At the r2SCAN level, Co3Sn2Se2 (space group R-3m) shows a number of 3d electrons per cobalt atom in filled states of 8.0, an occupied Co 3d band center relative to the Fermi level of -1.69 eV, a number of 5s electrons per tin atom in filled states of 1.6, an occupied Sn 5s band center relative to the Fermi level of -7.53 eV, a number of 5p electrons per tin atom in filled states of 2.5 and an occupied Sn 5p band center relative to the Fermi level of -3.71 eV. At the r2SCAN level, Sr2VO3(PO4) (space group Cm) (remark: signs depend on the cell's orientation) shows a r11 (electronic contribution) of -4.10 pm/V, a r13 (electronic contribution) of 0.92 pm/V, a r51 (electronic contribution) of 0.97 pm/V, a r62 (electronic contribution) of 0.02 pm/V, a r53 (electronic contribution) of -0.11 pm/V and a r31 (electronic contribution) of -0.11 pm/V. According to r2SCAN, Y2MnC2 (space group Pnma) has an enthalpy of formation of -0.38 eV per atom. At the r2SCAN level, Pt2CuB2 (space group I4/mmm) shows a bulk modulus B_0 of 212 GPa. At the r2SCAN+rVV10 level, TiO2 (110) [P42/mnm] on top of RbLaO2 (10-14) [R-3m] shows a work of interfacial separation of 1.29 J/m², a minimum atom–atom distance between film and substrate of 1.74 Å and an interface dipole of 2.79 eV. At the r2SCAN level, Sc2InB2 (space group Cmmm) shows a Sc 3d projected DOS at the Fermi level (states/eV per Sc atom) of 0.61, an In 5s projected DOS at the Fermi level (states/eV per In atom) of 0.019, an In 5p projected DOS at the Fermi level (states/eV per In atom) of 0.19 and a B 2p projected DOS at the Fermi level (states/eV per B atom) of 0.14. According to DD-RSH-CAM, a zirconium-on-scandium substitution in Au3ScO6 (space group P-1) (remark: further charges may be stable) has a trap level E_t − E_v (0/+1) of 2.43 eV and a trap depth E_c − E_t (0/+1) of 0.93 eV. At the vdW-DF level, HfTaPt10 (space group C2/m) shows a density of states within about 0.4 eV of the Fermi energy of 0.727 states/eV per atom. According to r2SCAN, Hf4AlGe (space group I422) has a λ_dip (reflectance) of 530 nm and a dip reflectance of 44 %. According to HSE06, KHgAs (space group P63/mmc) has a computed VBM–CBM gap of 0.00 eV. When KHgAs (P63/mmc) is measured, the band gap is 0.14 eV (single crystal, thermal activation fit of resistivity). According to r2SCAN, MnV2Se2S2 (space group C2/m) (remark: without LO-TO splitting) has a highest-frequency Γ mode without LO–TO splitting of 317 cm^-1. At the OFR2 level, C8H10 (space group P21/c) (at 3 GPa) (remark: doubtful) shows a m_h* (harmonic average over directions) of 4.028 m₀.